We ran r²SCAN on tetragonal Sr-Ir-Au-Ga compound Sr₂IrAu₃Ga₄ (P4̄m2, no. 115) and found that its ρλ along the worst axis is 127 ×10⁻¹⁶ Ω m².

We ran r2SCAN + spin-orbit coupling on AuSb2S2 (P21/m) (remark: The undoped crystal's own electrons and holes change the coefficient by 10 μV/K or more up to 10²¹ per cm³ at 300 K, up to 10²¹ at 600 K and up to 10²¹ at 900 K, and the second set's often at heavier doping and lower temperature too. Those values hang on the overlap, and on giving electrons and holes the same relaxation time. r2SCAN can close a real gap. HSE06 gives these bands no gap) and found that its undoped conductivity σ divided by scattering time τ at 300 K is 120 ×10¹⁸ per Ω m s, its undoped conductivity σ divided by scattering time τ at 600 K is 120 ×10¹⁸ per Ω m s and its undoped conductivity σ divided by scattering time τ at 900 K is 120 ×10¹⁸ per Ω m s.

When VRhSb (F-43m) (at 7.5 GPa) is calculated with HSE06 (remark: doubtful: the cells may be in different spin or electronic states, so their differences needn't come from the stated change), the frequency of the lowest Γ-point optical mode (negative values denote imaginary frequencies) is 169.9 cm-1.

We ran r2SCAN+rVV10 on Te₀.₅₆Sb₀.₂₃Ge₀.₂₁ glass (remark: a learned potential made the glass; its conductivities tend to be high) and found that its κ_min (Cahill-Pohl, 300 K) is 0.26 W/mK, its high-temperature k_min from the Cahill model is 0.26 W/mK, its longitudinal acoustic velocity is 2.35 km/s and its shear wave speed is 1.26 km/s.

We ran HSE06 on SrCa3Mn3TiO12 (Amm2) and found that its calculated bandgap is 1.91 eV.

We ran r2SCAN+rVV10 on monoclinic La₃SbPN (P2₁/m, no. 11) and found that its 5p-projected electron count per Sb site in the occupied bands is 3.9, its EF-referenced center of mass of the occupied Sb 5p partial DOS is -1.43 eV, its 3p-projected electron count per P site in the occupied bands is 3.8, its EF-referenced center of mass of the occupied P 3p partial DOS is -2.04 eV, its 2p-projected electron count per N site in the occupied bands is 3.8 and its EF-referenced center of mass of the occupied N 2p partial DOS is -2.15 eV.

When Cs2Mg2Po3 (C2/m) is calculated with r2SCAN+rVV10, the b-axis hole mass mh,b is 0.43 m0, the effective hole mass along a direction tilted 19° from the normal to the b–c plane is 4.4 m0 and the hole eff. mass (19° from c) is 7.4 m0.

When a tantalum substitutional on molybdenum (Ta_Mo) (site 1 of 3) in hexagonal W₂Mo₅C₇ (tungsten molybdenum carbide) (P6̄m2, no. 187) (6.67% Ta doping) is calculated with r2SCAN+SOC, the mean density of states in a window of roughly ±0.4 eV centred on EF is 0.226 states/eV per atom.

When hexagonal TlAgSe (thallium silver selenide) (P6̄m2, no. 187) is calculated with HSE06, the calculated bandgap is 0.11 eV.

We ran r²SCAN on the (Na_Zr + Zr_Na) defect complex in monoclinic Na₂ZrSe₃ (sodium zirconium selenide) (C2/m, no. 12) (charge: 0) and found that its ΔE for site exchange of a nearby atom pair is 0.85 eV.

When Ba3BiRh2O9 (P-3m1) is calculated with r²SCAN, the spontaneous magnetization is 0.16 T and the spin polarization ratio at the Fermi level is -99 %.

We ran r2SCAN with HSE06's shift on amorphous As24S76 (remark: a learned potential made the glass; this method failed a lab check: Tauc gap, between like materials) and found that its calculated Tauc bandgap Eg is 2.224 eV.

We ran r2SCAN+rVV10 on a film of cubic vanadium nitride (100) on hexagonal InGaO₃(112̄0) and found that its smallest cross-interface atomic separation is 1.80 Å and its interfacial dipole is -0.27 eV.

We ran HSE06 + spin-orbit coupling on the InSb0.4375As0.5625–Zn0.5625Cd0.4375S0.0625Te0.9375 heterointerface grown on InSb0.4375As0.5625(110) (remark: a layer has next to no gap) and found that its VBO (InSb0.4375As0.5625 relative to Zn0.5625Cd0.4375S0.0625Te0.9375) is 0.493 eV, its calculated Eg(InAs₀.₅₆₂₅Sb₀.₄₃₇₅) is 0.020 eV and its calculated Eg(Zn₀.₅₆₂₅Cd₀.₄₃₇₅S₀.₀₆₂₅Te₀.₉₃₇₅) is 1.463 eV.

We ran r2SCAN+rVV10 on Ta₀.₅₂Ti₀.₂₁Nb₀.₀₇Te₀.₂O₂.₂₉ glass (remark: a learned potential made the glass) and found that its specific heat capacity in the harmonic approximation at 500 K is 0.419 J/g·K and its specific heat capacity in the harmonic approximation at 600 K is 0.434 J/g·K.

When α′-NaV₂O₅ is calculated with PBE+U, the calculated direct band gap is 0.83 eV. As measured, it has an optical gap of 0.9 eV (single crystal, 300 K, ellipsometry).